Simulation summary

r2SCAN run on cobalt oxyfluoride [P41212], ↑↑↓↓ finished: largest single-site spin moment (m_max) = 1.879 Bohr magnetons, energy referenced to the solution from a parallel initial spin alignment = -54.55 meV per Co atom
r2SCAN+rVV10 run on Cs2NiF5 [P4/mmm], under uniaxial strain of -3.6% in the [001] direction finished: largest single-site spin moment (m_max) = 0.822 Bohr magnetons, strain energy = 6.135 meV/atom, uniaxial tensile stress (negative in compression) = -2.788 GPa
HSEsol run on NaGdSe2 [R-3m] finished: largest single-site spin moment (m_max) = 6.878 Bohr magnetons
TASK run on AuCoF6 [P-1] finished: largest single-site spin moment (m_max) = 3.221 Bohr magnetons
HSE06 run on EuCuSF [P4/nmm], under uniaxial strain of -1% in the [001] direction finished: largest single-site spin moment (m_max) = 6.706 Bohr magnetons
r2SCAN run on Pb4MnSe2Te3 [I4mm], +2.4% biaxial strain in (001), no Poisson relaxation (remark: not the ground state) finished: largest single-site spin moment (m_max) = 4.592 Bohr magnetons, strain energy = 12.12 meV/atom, mean in-plane stress σ∥ (positive = tensile) = 2.422 GPa
PBEsol run on lanthanum tantalate [Cmc21], rhodium substitutional on tantalum, on 1 of 4 sublattice sites (remark: doubtful) finished: largest single-site spin moment (m_max) = 0.774 Bohr magnetons
LDA run on iron(III) fluoride [I41/amd] finished: largest single-site spin moment (m_max) = 4.192 Bohr magnetons [measured: FeF3 (pyrochlore, Fd-3m): ordered moment = 3.32 μB (for Fe, neutron diffraction)]
LDA run on TlCrF6 [R-3], +1.5% biaxial strain in the (0001) plane, other dimensions held finished: largest single-site spin moment (m_max) = 2.342 Bohr magnetons, MAE (positive for easy axis) = -0.006 meV/atom, Ku = -0.070 MJ/m³, mL (most magnetic element) = -0.046 Bohr magnetons, strain energy = 1.294 meV/atom, mean in-plane stress σ∥ (positive = tensile) = 1.024 GPa
PBEsol run on Co6SnTeSe [I4mm], magnetic ordering: ferromagnetic (remark: doubtful) finished: largest single-site spin moment (m_max) = 1.053 Bohr magnetons
DD-r2SCANH run on KFeF6 [R-3] finished: largest single-site spin moment (m_max) = 3.211 Bohr magnetons
PBEsol run on MnNiF6 [R-3] finished: largest single-site spin moment (m_max) = 2.582 Bohr magnetons
HSE06 run on PdCo3 [P63/mmc], parallel spin alignment finished: largest single-site spin moment (m_max) = 2.193 Bohr magnetons
PBEsol run on Ba2LaRuO6 [P-1], radium substitutional on lanthanum, on 1 of 4 sublattice sites (remark: not the ground state; doubtful: differences from other cells or methods may come from unequal k-meshes, smearings or other settings) finished: largest single-site spin moment (m_max) = 1.512 Bohr magnetons
rev-vdW-DF2 run on γ-manganese sulfide [P63mc], spin spiral, turn angle 90° finished: largest single-site spin moment (m_max) = 4.211 Bohr magnetons, ΔE vs. the calculation with initially parallel spins = -116.3 meV per Mn atom [measured: MnS (wurtzite, P63mc): ordered moment = 5 μB (for Mn)]
PBEsol run on triple perovskite barium nickel niobate, under uniaxial strain of -2.25% in the [11-20] direction finished: largest single-site spin moment (m_max) = 1.555 Bohr magnetons, strain energy = 4.964 meV/atom, uniaxial tensile stress (negative in compression) = -5.215 GPa [measured: unstrained Ba3NiNb2O9 (P-3m1): ordered moment = 1.81 μB (for Ni, 2 K, neutron powder diffraction)]
optPBE-vdW run on FeBi2PbO6 [R3], R3 ordering, 100% unlike pairs finished: largest single-site spin moment (m_max) = 3.662 Bohr magnetons
r2SCAN run on K2CaMn2Te4 [Cm] finished: largest single-site spin moment (m_max) = 4.289 Bohr magnetons
PBEsol run on Ag3UO4 [I4/mmm] finished: largest single-site spin moment (m_max) = 0.580 Bohr magnetons
DD-r2SCANH run on RaMnTeO6 [P312], at p = 4 GPa finished: largest single-site spin moment (m_max) = 2.930 Bohr magnetons
r2SCAN run on Sr2MnWO6 [P21/c] (remark: not the ground state) finished: largest single-site spin moment (m_max) = 4.308 Bohr magnetons [measured: ordered moment = 4.54 μB (for Mn, 2.4 K, neutron powder diffraction)]
r2SCAN run on YTiF6 [Fm-3m], -1% biaxial strain in the (110) plane finished: largest single-site spin moment (m_max) = 0.900 Bohr magnetons
r2SCAN+rVV10 run on La2NiO4 [I4/mmm] finished: largest single-site spin moment (m_max) = 1.538 Bohr magnetons [measured: La2NiO4 (P42/ncm): ordered moment = 1.7 μB (for Ni, roughly)]
r2SCAN run on MnNi3(0001) surface [P63/mmc], film 6.1 angstroms in thickness finished: largest single-site spin moment (m_max) = 3.935 Bohr magnetons